DFT (r2SCAN) predicts that CaMn2N2 (space group P-3m1) has a formation energy per atom of -0.74 eV/atom.
DFT (r2SCAN) gives EuReH9 (space group Cmcm) a formation energy per atom of -0.30 eV/atom.
r²SCAN+rVV10 predicts that C16H19BrFeO3 (space group No. 4) has a formation energy per atom of -0.14 eV/atom.
r²SCAN+rVV10 gives C2H4Cl2HgN4 (space group No. 14) a formation energy per atom of -0.18 eV/atom.
RPA@r²SCAN predicts that LaPtCu2 (space group No. 160) has a formation energy per atom of -0.47 eV/atom.
r²SCAN+rVV10 gives potassium tetrathioantimonate (space group No. 36) a formation energy per atom of -1.08 eV/atom.
MACE-MPA-0+D3(BJ) (machine-learned potential) gives Li2ThBr6 (space group No. 162) a formation energy per atom of -1.95 eV/atom.
r²SCAN+rVV10 gives a random alloy of Pt0.952Ir0.048S2 (space group P-3m1) a formation energy per atom of -0.44 eV/atom.
rev-vdW-DF2 gives InSbTe3 (space group No. 160) a formation energy per atom of -0.15 eV/atom.
DFT (r2SCAN) gives Ca2NiGa2 (space group No. 12) a formation energy per atom of -0.46 eV/atom.
DFT (r2SCAN) predicts that K2AgTlI4 (space group P2/m) has a formation energy per atom of -1.18 eV/atom.
PBE0 gives LuGaO3 (space group No. 185) a formation energy per atom of -2.85 eV/atom.
DFT (r2SCAN) predicts that NiZrWN4 (space group No. 2) has a formation energy per atom of -0.72 eV/atom.
r²SCAN+rVV10 predicts that Sr2AuP (space group No. 225) has a formation energy per atom of -1.03 eV/atom.
rMS-RPBEl predicts that Zr2Pt3Al (space group No. 166) has a formation energy per atom of -1.07 eV/atom.
DFT-PBEsol gives TiRuPt (space group No. 194) a formation energy per atom of -0.63 eV/atom.
r²SCAN+rVV10 predicts that ZnV2O6 (space group Pbcn) has a formation energy per atom of -2.38 eV/atom.
DFT (r2SCAN) gives pyrochlore potassium tantalum oxide a formation energy per atom of -2.88 eV/atom. As measured, KTaO3 (perovskite, Pm-3m) has a formation enthalpy of -1408 kJ/mol (powder, calorimetry).
DFT (r2SCAN) predicts that MnAu6Zn2 (space group No. 15) has a formation energy per atom of -0.18 eV/atom.
hybrid DFT (HSE06) gives MgYPt2Al2 (space group No. 164) (remark: doubtful: it includes the strain energy of another functional's geometry) a formation energy per atom of -1.10 eV/atom.
hybrid DFT (HSE06) gives CsNiS2 (space group No. 166) a formation energy per atom of -0.59 eV/atom.
DFT (r2SCAN) predicts that Gd2ZnTiO6 (space group No. 14) has a formation energy per atom of -3.24 eV/atom.
r²SCAN+rVV10 gives HfNi4As4 (space group Pm) a formation energy per atom of -0.40 eV/atom.
hybrid DFT (HSE06) gives Li4MgO3 (space group No. 44) a formation energy per atom of -2.06 eV/atom.